Calculated properties

DFT (r2SCAN) gives Fe7Ni2 in P-3m1 a B_0 of 186 GPa.

DFT (r2SCAN) gives B2K3O12Ta3 in P-62m a B_0 of 166 GPa.

DFT (r2SCAN) predicts that Ir3Ni7 in C2/m has a B_0 of 246 GPa.

DFT (r2SCAN) gives LiNi2Rh in Cmmm a B_0 of 161 GPa.

DFT (r2SCAN) predicts that Ga2Ni3Pt4 in C2/m has a B_0 of 215 GPa.

DFT (r2SCAN) predicts that Li2MgHfNb2W3O18 in P3 has a B_0 of 106 GPa.

hybrid DFT (HSE06) gives HfIrMnRh in F-43m a B_0 of 200 GPa.

PET-OMAD-S (machine-learned potential) gives Ca3CdF8 in Pm-3m a B_0 of 93 GPa.

DFT (PBE) gives CuCrO2 in R-3m a B_0 of 150 GPa. Experiment gives it a bulk modulus of 156.7 GPa (powder, high-pressure X-ray diffraction).

MACE-MPA-0 (machine-learned potential) gives BeO2 in Pa-3 a B_0 of 189 GPa.

r2SCAN+rVV10 predicts that antiperovskite Mg3NP has a B_0 of 101 GPa.

PET-OMAD-S (machine-learned potential) predicts that AlTaZr in Imma has a B_0 of 131 GPa.

DFT (r2SCAN) gives IrZn2Ga in P63/mmc a B_0 of 144 GPa.

r2SCAN+rVV10 predicts that Ba6O2Sb3 in I4/mmm has a B_0 of 37 GPa.

PET-OMat-S (machine-learned potential) predicts that Pd10TaZr in C2/m has a B_0 of 172 GPa.

DFT (r2SCAN) gives half-Heusler RhSnTa a B_0 of 181 GPa.

SevenNet-l3i5 (machine-learned potential) gives Ag2SrZn2 in I4/mmm (remark: doubtful: it relaxed to a cell whose proportions differ from the given one's by over 8%) a B_0 of 54 GPa.

DFT (r2SCAN) predicts that rhombohedral IKO3 has a B_0 of 26 GPa.

DFT (r2SCAN) predicts that AgGaGeS4 in P1 has a B_0 of 34 GPa.

DFT (r2SCAN) predicts that W2Be in I4/mcm has a B_0 of 281 GPa.

DFT (r2SCAN) predicts that L12 NiPd3 has a B_0 of 187 GPa.

r2SCAN+rVV10 predicts that zinc-blende AlP in F-43m has a B_0 of 92 GPa. When it is measured, the bulk modulus is 95 GPa.

DFT (r2SCAN) gives MgRh4 in I4/m a B_0 of 203 GPa.

DFT (r2SCAN) gives Sc11Ir4 in Fm-3m a B_0 of 107 GPa.